| compound | space group | system | functional | result | experiment |
|---|---|---|---|---|---|
| PdAg2 | - | (001) film, about 9 Å thick ({110} on the underlying cubic axes), with Au for the outermost Ag | PBE | vacuum work function 5.02 eV | - |
| TlNbO3 | I41md | - | r2SCAN | magnetic moment 0.00 μB per atom | - |
| RbPt$_{2}$In$_{2}$ | I4/mmm | no spin | r2SCAN | shear elastic modulus 21 GPa; elastic modulus (E) 57 GPa | - |
| NaFeF$_{4}$ (sodium tetrafluoroferrate) | P$\bar{1}$ | - | PBE | theoretical direct gap E$_{g}$^dir 0.14 eV | - |
| CaRu$_{2}$Os$_{2}$B$_{4}$ | P$\bar{4}$ | - | PBE | ρ 9.73 g/cm³; decomposition energy (negative if stable) 2 meV per atom; energy of cohesion 6.68 eV atom⁻¹; DOS(E$_{F}$) 0.92 per eV per atom | - |
| MgZn$_{3}$S$_{4}$ | I$\bar{4}$2m | - | r²SCANh | theoretical electronic band gap 3.65 eV | Zn0.75Mg0.25S (alloy, P63mc): band gap 3.95 eV (film, 300 K, optical transmission) |
| CuTa$_{2}$Se$_{4}$ | Pmc2$_{1}$ | - | r2SCAN | atomic volume 20.7 A^3/atom | - |
| CuAu-ordered GaAlN$_{2}$ | - | - | PBEsol | lowest optical-branch frequency at the BZ center (negative for an imaginary mode) 251.5 cm-1; direction-averaged lattice contribution to the thermal conductivity at 300 K 132.2 W/m·K; phonon thermal conductivity κ$_{ph}$ in the plane normal to c at 300 K 144.9 W/m·K; κ$_{ph}$ ∥ c at 300 K 106.9 W/m·K; Tr(κ$_{L}$)/3 at 300 K with zero isotopic mass variance 140.9 W/m·K | - |